According to r2SCAN, monoclinic Ag4AsPSe6 (No. 8) has a B_0 of 41 GPa.
According to r2SCAN, KSc2ThTe2 (P4/mmm) has a B_0 of 42 GPa.
At the r2SCAN level, hexagonal Ti3S4 (No. 176) shows a B_0 of 79 GPa.
At the PBEsol level, tetragonal tantalum arsenide (No. 109) (P = 4 GPa) shows a B_0 of 209 GPa.
According to r2SCAN, NiPt4Au (P4/mmm) has a B_0 of 235 GPa.
According to PET-MAD-S 1.6+D3(BJ) (machine-learned potential), triclinic InTeF (No. 2) has a B_0 of 19 GPa.
At the r2SCAN level, triclinic Al4ZnCu7 (No. 2) shows a B_0 of 138 GPa.
At the r2SCAN level, orthorhombic SnIr5VScB2 (No. 26) shows a B_0 of 246 GPa.
At the SevenNet-l3i5 (machine-learned potential) level, orthorhombic NiRhIrZr (No. 47) shows a B_0 of 191 GPa.
At the r2SCAN level, trigonal AlGaPd4Zr2 (No. 164) shows a B_0 of 159 GPa.
According to PET-OMat-S (machine-learned potential), Ti4FeS4 (I4/m) has a B_0 of 109 GPa.
According to r2SCAN+rVV10, tetragonal Bi2AgCa (No. 129) has a B_0 of 49 GPa.
At the r2SCAN level, monoclinic Rh3Ca2Si5 (No. 15) shows a B_0 of 135 GPa.
At the PET-MAD-S 1.6 (machine-learned potential) level, orthorhombic Zn2Be2STe3 (No. 25) shows a B_0 of 57 GPa.
According to r2SCAN+U, rhombohedral Na9Fe4Mo5O28P (No. 160) has a B_0 of 73 GPa.
At the PET-OMat-S (machine-learned potential) level, rhombohedral Sn4AgCo2 (No. 166) shows a B_0 of 81 GPa.
According to AM05, cubic ZnAgGe (No. 216) has a B_0 of 81 GPa.
At the r2SCAN+rVV10 level, Ag2GaAlTe4 (I-4) shows a B_0 of 49 GPa.
At the MACE-MPA-0 (machine-learned potential) level, NbRuN (P4/nmm) shows a B_0 of 281 GPa.
According to r2SCAN+rVV10, monoclinic CuPSe3 (No. 12) has a B_0 of 28 GPa.
At the r2SCAN level, tetragonal Zn4Ca5Sr (No. 123) shows a B_0 of 28 GPa.
According to PET-OMAD-S (machine-learned potential), La3ScS4 (Cmmm) has a B_0 of 101 GPa.
At the r2SCAN+D4, under hydrostatic pressure level, chalcopyrite zinc germanium phosphide shows a B_0 of 87 GPa. In experiments on ZnGeP2 (I-42d), the bulk modulus is 79 GPa (energy-dispersive x-ray diffraction in a diamond anvil cell).
At the r2SCAN level, Gd2Ti2O7 (Fd-3m) shows a B_0 of 202 GPa. In experiments on it, the bulk modulus is 176 GPa (high-pressure X-ray diffraction).
At the revPBE+D3 level, hexagonal copper hydride (No. 186) shows a B_0 of 134 GPa. In the lab, it shows a bulk modulus of 72.5 GPa (298 K, DAC XRD compression).
According to r2SCAN, tetragonal PtCoMn2 (No. 123) has a B_0 of 175 GPa.
According to r2SCAN, rhombohedral Al2Mg3Se6 (No. 146) has a B_0 of 36 GPa.
According to r2SCAN, cubic SnAgCu4 (No. 216) has a B_0 of 124 GPa.
According to r2SCAN, arsenopyrite-type RuSbS has a B_0 of 143 GPa.
At the PBEsol level, monoclinic PtTaGe (No. 11) shows a B_0 of 199 GPa.
At the r2SCAN level, MoPt3Zn2 (P4/mmm) shows a B_0 of 220 GPa.
According to MACE-MPA-0 (machine-learned potential), V6Mo3ZnRu2 (Immm) has a B_0 of 244 GPa.